DFT results

formula, symmetry, system, theory, remark, magnetization M [μB/atom], experiment
TaIrCoAl, R3m, -, r²SCAN+rVV10, -, 0.0, -
Cr₃CoIr₄, I4/mmm, -, DFT (r2SCAN), -, 0.0, -
Ni₂Pt, Pnma, -, DFT (r2SCAN), -, 0.7, -
ZrB₃, P6̄2m, -, DFT (r2SCAN), -, 0.0, -
Ag₂PuF₆, Immm, -, DFT (r2SCAN), -, 0.0, -
Na2BeB2O5, C2/c, -, r²SCAN+rVV10, -, 0.0, -
PbS, Cmcm, -, HSE06+D3, -, 0.0, -
ε-TaN, P6̄2m, -, DFT (r2SCAN), -, 0.0, -
FePt₆Cu, Fm3̄m, -, DFT (r2SCAN), -, 0.6, "FePt6Cu (alloy, Pm-3m): saturation moment per atom 0.5125 μB (5 K, SQUID magnetization at 5 T)"
V3AlC, Cmcm, -, DFT (r2SCAN), -, 0.0, -
W₄MnSi₂, C2/m, -, DFT (r2SCAN), -, 0.0, -
Nb3Mo3AlSn, R3, -, DFT (r2SCAN), -, 0.0, -
Co2BO3F, R-3c, -, PBEsol+SOC, not the ground state, 0.9, -
CaIrO3, Cmcm, -, DFT (r2SCAN), -, 0.0, "saturation moment per atom 0.008 μB (polycrystal, 5 K, SQUID magnetometry)"
ScZrCo2, Fm-3m, -, DFT (r2SCAN), -, 0.3, -
CaBi₄S₇, Cm, -, r²SCAN+rVV10, -, 0.0, -
ScNb₃Fe₃CoAl₁₆, P4mm, -, DFT (r2SCAN), the magnetic order is undecided, 0.2, -
BaMo₃Te₃, P6₃/m, -, DFT (r2SCAN), -, 0.0, -
Sc₆CoPt₅, Cmmm, -, DFT (r2SCAN), -, 0.0, -
RhPt₃, P4/mmm, -, DFT (r2SCAN), -, 0.5, -
Sb₂Po₂Te, R3̄m, -, r²SCAN+D4, -, 0.0, -
Na3Cd2UO6, C2/m, -, r²SCAN+U, -, 0.1, -
hcp Co, P63/mmc, -, DFT (r2SCAN), -, 1.8, "saturation moment per atom 1.715 μB (single crystal, Magnetic balance from -183 degC up)"
K3YPu2Se6, C2/m, -, r²SCAN+rVV10, -, 0.0, -
FrRa₂Ni₂F₉, R3m, -, r²SCAN+U, -, 0.0, -
lawrencite (FeCl₂), -, -, PBE+D3, D3 may have made this false; in its own antiferromagnetic order, 0.0, "saturation moment per atom 1.467 μB (single crystal, in a saturating field, 4.2 K, saturation magnetisation above the metamagnetic transition)"
Cu₂MnGeS₂Te₂, Fmm2, -, hybrid DFT (HSE06), -, 0.6, -
Zr₂Ta₄InC₄Bi, P3m1, -, DFT (r2SCAN), -, 0.0, -
Hf₂TiO₅, Cmc2₁, at 8 GPa, DFT-PBEsol, -, 0.1, -
Cr(BF₄)F, C2/c, -, r²SCAN+U, -, 0.6, -
Fe₃Ir, R3̄m, "(0001) surface plane, 5.1 Å film", DFT-PBEsol, -, 2.0, -
PuGe₂, P6/mmm, -, DFT (LDA), not the ground state, 1.8, -